DFT results

* SnLa₄TeSe₂ (space group Imma, No. 74): r²SCAN+rVV10 elastic constant (C44) 21.1 GPa, elastic constant (C55) 19.9 GPa, elastic constant (C66) 69.8 GPa
* 2H-tungsten diselenide, O-vacancy pair (O(Se)–V(Se)): DFT-HSE06 binding energy (positive if they attract) (O_Se(0) + v_Se(0) → O_Se–v_Se(0)) 0.24 eV, binding energy (positive if they attract) (O_Se(0) + v_Se(-1) → O_Se–v_Se(-1)) 0.25 eV
* spinel GeCu₂O₄: DFT-r2SCAN (remark: not the ground state) largest spin moment on one atom 0.695 μB; vs lab value: ordered moment 0.89 μB (for Cu, roughly, at 2 K, by neutron diffraction, on a powder)
* Ag2UO2(PO4)2 (space group C2/m): DFT-r2SCAN volume 14.7 Å³/atom
* VHgCsBr₆ (space group C2, No. 5): DFT-HSE06 calculated band gap 2.43 eV
* LaKTe₂ (space group R3̄m, No. 166): DFT-r2SCAN lowest optical phonon at the zone centre (negative if imaginary) 86.31 cm⁻¹, mean electronic relative permittivity 5.573, long-wavelength refractive index (mean over directions) 2.361, birefringence (extraordinary less ordinary index) -0.352
* SnAcCsS₃ (space group P2₁/m, No. 11): r²SCAN+rVV10 field gradient Vzz (Cs) -6.62 ×10²¹ V/m², field gradient's asymmetry (Cs) 0.34, quadrupole coupling size (Cs) 0.549 MHz, highest NQR line (Cs) 0.116 MHz, field gradient Vzz (Ac) 19.4 ×10²¹ V/m², field gradient's asymmetry (Ac) 0.72
* Au₂AgF₁₂ (space group P1̄, No. 2): r²SCAN+rVV10 elastic constant (C11) 31.1 GPa, elastic constant (C12) 15.6 GPa, elastic constant (C13) 17.9 GPa, elastic constant (C22) 46.8 GPa, elastic constant (C23) 19.9 GPa, elastic constant (C33) 42.7 GPa
* Ni(SO4)2 (space group R3): r²SCAN+U energy above hull 165 meV/atom, density 2.78 g/cm³
* ordered Sn₀.₅Ge₀.₅InP₂ (space group Fmm2, No. 42), biaxially strained by -3% in the (001) plane: DFT (LDA) density of states within about 0.2 eV of the Fermi level 0.167 states/eV per atom
* Mn₂IBr₂F (space group P3m1, No. 156): r²SCAN+U+rVV10 volume 23.8 Å³/atom
* ErAl₂ (erbium dialuminide) (space group Fd3̄m, No. 227): DFT-r2SCAN absorption of a small sphere in water (400 to 700 nm) 12 μm²/μm³, absorption of a small sphere in water (700 to 1350 nm) 4.0 μm²/μm³
* RuNaKCl₆ (space group P3̄1c, No. 163): r²SCAN+rVV10 field gradient Vzz (Cl) 18.4 ×10²¹ V/m², field gradient's asymmetry (Cl) 0.26, quadrupole coupling size (Cl) 36.3 MHz, highest NQR line (Cl) 18.3 MHz
* Pu₃Na₃TeS₈ (space group R3̄m, No. 166): DFT-r2SCAN mean electron mass 11.00 m_e
* KCa4(BO3)3 (space group Ama2), N on O's site, site 8c at 0.03 0.4 0.29, in the growth that favours it most: r²SCAN with HSE06 band edges formation energy with Fermi level at valence band top (charge +1) 1.68 eV, formation energy with Fermi level at valence band top (charge 0) 2.23 eV, formation energy with Fermi level at valence band top (charge -1) 4.75 eV
* ZrW2O8 (space group P213): DFT-r2SCAN electronic permittivity 3.38, ionic permittivity 8.08, refractive index 1.84, birefringence 0.000, reflectance below the gap 0.087, electronic polarisability 20.6 Å³ per formula unit